{"formula": "TaP", "sg": "I4_1md", "xc": "SevenNet-l3i5 (machine-learned potential)", "lowest zone-centre optic mode frequency (negative when imaginary) [cm⁻¹]": 112.3}
{"formula": "C14H8Br2O2", "sg": "P2_12_12", "xc": "r2SCAN+rVV10", "energy above the convex hull [meV/atom]": 268, "cohesive energy per atom [eV atom⁻¹]": 5.28, "density ρ [g/cc]": 2.09}
{"formula": "henmilite (Ca2CuB2O12H12)", "sg": "P-1", "xc": "r2SCAN meta-GGA", "elastic stiffness C24 [GPa]": -10.5, "elastic stiffness C25 [GPa]": -3.5, "elastic stiffness C26 [GPa]": 2.1, "elastic stiffness C34 [GPa]": 2.5, "elastic stiffness C35 [GPa]": 1.7, "elastic stiffness C36 [GPa]": 1.4}
{"formula": "La2FeN2", "sg": "I4/mmm", "xc": "r2SCAN meta-GGA", "E_form [eV atom⁻¹]": -1.20}
{"formula": "Na2RbSbO4", "sg": "I-42m", "case": "ε_biax = +1% in the (001) plane", "xc": "MACE-MPA-0+D3(BJ) (machine-learned potential)", "elastic strain energy [meV/atom]": 0.873, "mean in-plane stress σ_∥ (positive = tensile) [GPa]": 0.817}
{"formula": "AgAsF7", "sg": "Pnma", "xc": "HSE06 hybrid DFT", "calculated energy band gap [eV]": 2.95}
{"formula": "amorphous Sn–Se (13 at.% Sn and 87 at.% Se)", "xc": "r2SCAN meta-GGA", "remark": "a learned potential made the glass", "static dielectric constant": 9.379}
{"formula": "Al4Ga3PdBa2", "sg": "P-4m2", "xc": "r2SCAN meta-GGA", "Drude plasma energy ħΩ_p [eV]": 3.74, "Fermi-surface rms average of v_F [×10⁵ m/s]": 4.99, "bulk resistivity × electron mean free path [×10⁻¹⁶ Ω m²]": 19.9, "minimum unscreened plasma frequency [eV]": 2.84, "largest principal plasma frequency [eV]": 4.11, "ρλ product along the best axis [×10⁻¹⁶ Ω m²]": 16.4}
{"formula": "CaTi5O11", "sg": "Pnma", "xc": "r2SCAN meta-GGA", "average Bader charge of Ca [e]": 1.64, "average Bader charge of Ti [e]": 2.35, "average Bader charge of O [e]": -1.22}
{"formula": "BiSrO2Cl", "sg": "Cmcm", "xc": "r2SCAN meta-GGA", "bulk modulus B_0 [GPa]": 46}
{"formula": "Pd3VTe4", "sg": "P-43m", "xc": "r2SCAN+rVV10", "Drude plasma energy ħΩ_p [eV]": 2.67, "Fermi-surface rms average of v_F [×10⁵ m/s]": 3.19, "bulk resistivity × electron mean free path [×10⁻¹⁶ Ω m²]": 25.4, "charge-current spin polarization P_j [%]": -17}
{"formula": "Gd on AlP(110)", "xc": "r2SCAN with HSE06 band edges", "remark": "this method failed a lab check: a barrier's change between two contacts on one III–V crystal; this method failed a lab check: a barrier's change between two nitrides or other such compounds on Si or Ge; 4f levels left out", "n-type barrier height [eV]": 0.475, "p-type barrier height [eV]": 1.78}
{"formula": "GeSe", "sg": "R-3m", "case": "nanosheet, N = 2 layers", "measured": "GeSe (Pnma): surface electron affinity = 4.27 eV (ionisation energy less the band gap)", "xc": "MVS", "surface electron affinity (EA) [eV]": 3.72}
{"formula": "Rb3TlCe3Se8", "sg": "R-3m", "xc": "r2SCAN+rVV10", "average Bader charge of Rb [e]": 0.81, "average Bader charge of Tl [e]": 0.77, "average Bader charge of Ce [e]": 1.86, "average Bader charge of Se [e]": -1.10}
{"formula": "OsP2(001) [Pnnm] on Cs2PtC2(10-10) [P-3m1]", "xc": "r2SCAN+rVV10", "work of separation [J/m2]": 0.51, "minimum distance across the interface d_min [Å]": 3.61, "interfacial dipole [eV]": 2.78}
{"formula": "BiBa6Sb2Br3", "sg": "C2/m", "xc": "r2SCAN+rVV10", "E_form [eV atom⁻¹]": -1.76}